{"compound": "LiGa3", "space_group": "Pm-3m", "method": "r2SCAN", "bulk resistivity at room temperature [uOhm cm]": 7.2}
{"compound": "YCuS2", "space_group": "P212121", "method": "r2SCAN", "formation energy per atom [eV/atom]": -1.57}
{"compound": "rhombohedral Sr7Fe2O10", "space_group": "R-3m", "method": "r2SCAN", "magnetic moment [μB per atom]": 0.00}
{"compound": "Ta2TcOs", "space_group": "Fm-3m", "method": "r2SCAN", "formation energy per atom [eV/atom]": -0.48}
{"compound": "tetragonal BiOI", "space_group": "P4/nmm", "system": "2D sheet, 2-layer-thick film", "method": "PBE+D3(BJ)", "cleavage energy E_cl [J m⁻²]": 0.32}
{"compound": "trigonal Rb2Pt2Sn", "space_group": "P-3m1", "method": "r2SCAN", "V/N [Å^3/atom]": 40.3}
{"compound": "trigonal MoSTe", "space_group": "P-3m1", "system": "neutral V_Te, -0.8% biaxial strain in the (0001) plane of the ordered structure, 24-atom supercell", "method": "LDA", "remark": "doubtful", "total spin magnetic moment of the cell [μB]": 0.002}
{"compound": "orthorhombic HoReB2", "space_group": "Pnma", "method": "PBE", "shear modulus μ [GPa]": 138, "E-modulus [GPa]": 340}
{"compound": "tetragonal Hf3IrPt2Sn3", "space_group": "I-4m2", "method": "PBE", "magnetic moment [μB per atom]": 0.00}
{"compound": "orthorhombic PtNiGeSi", "space_group": "Pmn21", "system": "(100) slab, 5.3 Å thick layer", "method": "PBEsol", "surface energy γ [J m⁻²]": 1.69}
{"compound": "orthorhombic Al2SiCN2", "space_group": "Imm2", "method": "r2SCAN", "magnetic moment [μB per atom]": 0.00}
{"compound": "monoclinic Ni2Zr3Ta2O13", "space_group": "Cm", "method": "PBE", "D_calc [g/cc]": 5.96, "ΔE vs. competing phases [meV per atom]": 98, "cohesive energy (E_coh) [eV/atom]": 6.85, "electronic density of states at the Fermi level N(E_F) [per eV per atom]": 0.09}
{"compound": "monoclinic TaON", "space_group": "C2/m", "observed": "volume 13.51 Å³/atom (diffraction)", "method": "r²SCAN+rVV10", "V/N [Å^3/atom]": 13.4}
{"compound": "WMoNSi", "space_group": "Pmm2", "method": "PBEsol", "formation energy per atom [eV/atom]": -0.23}
{"compound": "tetragonal YScIn2N4", "space_group": "P4mm", "method": "mBJ", "effective mass of electrons [mₑ]": 0.45}
{"compound": "monoclinic Cs2WO4", "space_group": "C2", "method": "r2SCAN", "V/N [Å^3/atom]": 31.2}